DFT results

With r2SCAN+rVV10, we obtain for hexagonal Br$_{12}$Ca$_3$In$_5$ (P$\bar{6}$2m, #189) a colour CIELAB (L*) of 46, a colour CIELAB (a*) of -1, a colour CIELAB (b*) of -5 and a colour CIELAB (C*) of 5.

Calculations on Fm$\bar{3}$m sodium oxide (111) contacted by R$\bar{3}$m bismuth(0001) with r2SCAN+rVV10 with HSE06 band edges (remark: this method failed a lab check: a barrier's change between two metals on one substrate) yield an electron barrier of 2.57 eV and a hole barrier of 1.02 eV.

Calculations on triclinic C11H11CaNO7 (P-1) with r2SCAN+rVV10 yield a hole mass (at 14° from [1−10]) of 38 m_e.

With r2SCAN, we obtain for tetragonal Ga$_2$MnZn (P4/mmm, #123) a states at the Fermi level of 0.22 per eV per atom.

With r2SCAN+rVV10, we obtain for monoclinic AgNb$_2$S$_4$Se$_2$ (C2/m, #12) an interband ε2 (3 eV) of 7.0 and an interband ε2 (5 eV) of 12.

With r2SCAN, we obtain for orthorhombic Ca$_2$Pt$_3$Sn$_5$ (Pnma, #62) an elastic constant (C44) of 41.8 GPa, an elastic constant (C55) of 38.0 GPa and an elastic constant (C66) of 47.9 GPa.

Calculations on chalcopyrite AgAlSe$_2$ (+2% uniaxial strain along [100]) with DD-RSH-CAM yield a calculated smallest direct gap of 2.805 eV. In experiments on unstrained AgAlSe2 (I-42d), the band gap is 2.55 eV.

With r2SCAN+rVV10 with HSE06 band edges, we obtain for Mg incorporated on the Al sublattice (Mg_Al) in monoclinic AlICl6 (#4) (in equilibrium with the phases into which the crystal would decompose) a formation energy with Fermi level at valence band top (charge +1) of 0.65 eV, a formation energy with Fermi level at valence band top (charge 0) of 0.82 eV and a formation energy with Fermi level at valence band top (charge -1) of 2.40 eV.

With r2SCAN, we obtain for orthorhombic N$_5$Ti$_3$W (Cmmm, #65) an energy of formation of -1.36 eV/atom.

With AM05, we obtain for orthorhombic Au$_2$CdHfSe$_2$Te$_2$ (Fmm2, #42) (remark: doubtful: it includes the strain energy of another functional's geometry) an energy of formation of -0.30 eV/atom.

With r2SCAN+U, we obtain for monoclinic Ba$_3$Cu$_2$Er$_2$O$_{10}$Pt (C2/m, #12) an electrons per atom (filled shells, Ba 5p) of 5.9, a band centre from the valence band top (filled shells, Ba 5p) of -11.22 eV, an electrons per atom (filled shells, Er 5d) of 1.3, a band centre from the valence band top (filled shells, Er 5d) of -2.87 eV, an electrons per atom (filled shells, Cu 3d) of 9.3 and a band centre from the valence band top (filled shells, Cu 3d) of -3.84 eV.

With r2SCAN, we obtain for tetragonal AgFeLa$_2$N (P4/mmm, #123) a mean Bader basin volume (La) of 22.7 Å³, a mean Bader basin volume (Fe) of 17.9 Å³, a mean Bader basin volume (Ag) of 29.0 Å³ and a mean Bader basin volume (N) of 13.1 Å³.

With r2SCAN+U, we obtain for monoclinic Ba$_2$CeO$_6$Re (C2/m, #12) a hole mass (normal to the bc plane) of 0.66 m_e, a hole mass (along c) of 1.3 m_e and a hole mass (along b) of 1.3 m_e.

With r2SCAN+rVV10, we obtain for orthorhombic CeInS$_5$Sr$_2$ (Cmc2$_1$, #36) a distance to the next valence band of its spin of 0.00 eV and a distance to the valence top of the other spin of 1.90 eV.

Calculations on monoclinic InSe$_5$Y$_6$ (C2/m, #12) with r2SCAN+rVV10 yield an elastic constant (C46) of 25.4 GPa.

With r2SCAN, we obtain for rhombohedral Ba$_2$S$_6$TaTi (R$\bar{3}$m, #166) a mean electron mass of 0.55 m_e.